Heat capacity at 300 K: theory against experiment

### brookite (TiO2)
| source | value | notes |
|---|---|---|
| r2SCAN | 56.1 J/(K mol TiO2) | calculated |
| measured | 53.7 J/(mol K) | heat capacity, brookite, 292 to 322 K |

### magnesite (MgCO3) (R-3c)
| source | value | notes |
|---|---|---|
| r2SCAN | 75.1 J/(K mol MgCO3) | calculated |
| PET-OMAD-S (machine-learned potential) | 76.3 J/(K mol MgCO3) | calculated |
| PBEsol | 76.5 J/(K mol MgCO3) | calculated |
| measured | 75.5 J/(mol K) | heat capacity, 298.15 K, evaluated table of thermochemical data |
| measured | 75 J/(mol K) | heat capacity, magnesite, 291 K |
| measured | 76.1 J/(mol K) | heat capacity, 298 K |

### sanbornite (BaSi2O5)
| source | value | notes |
|---|---|---|
| r2SCAN | 134.4 J/(K mol BaSi2O5) | calculated |
| measured | 32.05 cal/(mol K) | heat capacity, 298 K |
| measured | 134.2 J/(mol K) | heat capacity, 298 K |
| measured | 133.8 J/(mol K) | heat capacity, 296.43 K |

### Mn3C (Pnma)
| source | value | notes |
|---|---|---|
| r2SCAN | 88.4 J/(K mol Mn3C) | calculated |
| measured | 93.43 J/(mol K) | heat capacity, 298.15 K |
| measured | 93.47 J/(mol K) | heat capacity, 298.15 K |
| measured | 93.51 J/(mol K) | heat capacity, 298 K |
| measured | 93.55 J/(mol K) | heat capacity, 298.15 K |